Pb2(SO4)F2 (C2/c), (31-1) surface, ending in O (out of PbOF) over PbF (out of PbOF) and S, from the bulk band edges by DFT-HSE06 => surface electron affinity 1.84 eV
Nb2Co2In (P4/mbm) by DFT-PBEsol => density of states within about 0.2 eV of the Fermi level 0.729 states/eV per atom
CsCl-type IrGa (Pm-3m) by DFT-r2SCAN => electrons per atom (filled shells, Ir 5d) 8.1, band centre from the Fermi level (filled shells, Ir 5d) -3.83 eV, electrons per atom (filled shells, Ga 4s) 1.0, band centre from the Fermi level (filled shells, Ga 4s) -8.88 eV, electrons per atom (filled shells, Ga 4p) 2.1, band centre from the Fermi level (filled shells, Ga 4p) -5.80 eV
BaBiAlS4 (P21/m) by r²SCAN+rVV10 => theoretical least direct gap slope with log volume 2.43 eV, hydrostatic bulk modulus 30.4 GPa
BaUPO2 (Cmcm) by DFT-r2SCAN => volume 20.8 Å³ per atom
VTiAs2 (Pmc21) by MACE-MPA-0 (machine-learned potential) => formation energy -0.67 eV per atom
Y3Ru3Zn8 (Immm) by DFT-r2SCAN => reflectance (450 nm) 59 %, reflectance (550 nm) 63 %, reflectance (633 nm) 64 %, reflectance (650 nm) 64 %
CaZnF4 (I41/amd) by DFT-r2SCAN => energy above hull 79 meV/atom, cohesive energy 4.52 eV/atom, density 3.43 g/cm³
SiC4N4H10 (P21) by an optimally tuned hybrid => theoretical band gap 9.32 eV
CaAs (P-62m), point defect Ge_{As}, Wyckoff site 4h, x = 1/3, y = 2/3, z = 0.22 by DFT-HSE06 (remark: further charges may be stable) => transition level above valence band (+1/0) 0.08 eV, transition level below conduction band (+1/0) 0.31 eV
monoclinic ferric phosphate (P21/c), for T = 300 K by r²SCAN+U => lattice thermal conductivity within one 100 nm grain (a) 1.8 W/(m K), lattice thermal conductivity within one 100 nm grain (b) 1.8 W/(m K), lattice thermal conductivity within one 100 nm grain (c) 2.1 W/(m K)
monoclinic HfO2 (P21/c), Ba on Hf's site next to La on Hf's site by DFT-HSE06 => binding energy (positive if they attract) (Ba_Hf(-2) + La_Hf(-1) → Ba_Hf–La_Hf(-3)) -0.11 eV
(101)-oriented Gd2FeOsB4 surface (P21/m) by DFT-r2SCAN => work function 2.67 eV
Cs4NpPu3Se8 (R-3m) by r²SCAN+rVV10 => electron density of states mass 12 m_e, effective density of conduction states at 300 K 1e+21 per cm³, distance to the next conduction band of its spin 0.00 eV, hole mass 6.8 m_e, hole density of states mass 6.6 m_e, effective density of valence states at 300 K 4.2e+20 per cm³
cherepanovite (rhodium monoarsenide) by anisotropic Eliashberg theory in r²SCAN => superconducting temperature by anisotropic Eliashberg theory in r2SCAN, with any correction for spin-orbit coupling 0.7 K
KO (P42/mnm) by DFT-HSE06 (remark: doubtful: two programs disagree under PBEsol) => volume 21.7 Å³ per atom [observed: KO (Cmce): volume = 19.10 Å³/atom (diffraction)]
Sn3Se2S2 (C2/m) by r²SCAN+rVV10 => energy above hull 44 meV/atom, cohesive energy 3.59 eV/atom, density 4.92 g/cm³, formation energy with spin-orbit coupling -0.445 eV/atom
BaSi2O5 (C2/c), interstitial H by DFT-HSE06 => transition level above valence band (+1/-1) 4.49 eV, transition level below conduction band (+1/-1) 2.08 eV
TiVO3 (R3c), for T = 600 K by r²SCAN+U => median free path (heat carriers) 14 nm, median speed (heat carriers) 4.0 km/s, median lifetime (heat carriers) 3.0 ps
NaInSe2(10-14) [R-3m] on an InP(110) [F-43m] substrate by r²SCAN+rVV10 with HSE06 band edges => valence offset (film less substrate) -0.973 eV, conduction offset (film less substrate) -0.573 eV
PdPtAuIn (Pmmm) by DFT-r2SCAN => elastic constant (C11) 233 GPa, elastic constant (C12) 150 GPa, elastic constant (C13) 145 GPa, elastic constant (C22) 237 GPa, elastic constant (C23) 131 GPa, elastic constant (C33) 234 GPa
Ti10CoSnSb4 (I422) by DFT-r2SCAN => shear modulus 67.9 GPa, Young's modulus 173 GPa, Poisson ratio 0.27, density 6.63 g/cm³, hydrostatic bulk modulus 125 GPa, universal anisotropy index 0.28
ZrNbPd (P4/nmm) by DFT-r2SCAN => colour CIELAB (L*) 79, colour CIELAB (a*) 2, colour CIELAB (b*) 2, colour CIELAB (C*) 2
non-crystalline Te-As-Se-Ge (10 at.% As, 8 at.% Se and 6 at.% Ge, balance Te) by r²SCAN+rVV10 (remark: a learned potential made the glass) => harmonic heat capacity (500 K) 0.214 J/(g K), harmonic heat capacity (600 K) 0.215 J/(g K)